formula; symmetry; system; method; remark; result; observed
Xe; No. 194; -; r2SCANh; -; calculated lowest direct bandgap 7.539 eV; Xe (Fm-3m): optical gap 8.36 eV (n=1 exciton in VUV absorption)
rhombohedral Ca3SiO5; -; -; r2SCAN; -; "main Raman peak position 813 cm^-1; strongest Raman peak area as % of total spectral area 23; differential Raman cross section per unit volume of the strongest line 17 ×10⁻⁹ per cm per sr; combined scattering efficiency of all Raman-active modes 75 ×10⁻⁹ per cm per sr; ⟨ε_∞⟩ 3.04"; -
Y10O10Te3SCl2; No. 160; -; r2SCAN+rVV10; -; volume per atom 18 A^3/atom; -
Sn2InTe4; No. 122; -; r2SCAN+rVV10; -; "shortest In–Te distance 2.87 Å; shortest Sn–Te distance 3.01 Å"; -
MoHgTe2; No. 187; -; HSE06; -; calculated bandgap 1.5 eV; -
In2CaO4; No. 63; conduction electrons; r2SCAN + spin-orbit coupling; -; "thermopower S with 1e+18 carriers/cm³ at 300 K -324 uV/K; thermopower S with 1e+19 carriers/cm³ at 300 K -144 uV/K; thermopower S with 1e+20 carriers/cm³ at 300 K -38 uV/K"; -
CrIr2; Cmcm; (001) surface, 6.4 Å film; HSE12; doubtful: it includes the strain energy of another functional's geometry; surface formation energy 2.8 J/m²; -
Sn5PbTe6; No. 12; -; SG4; -; lowest optical phonon frequency at Γ (imaginary shown as negative) 38.99 cm^-1; -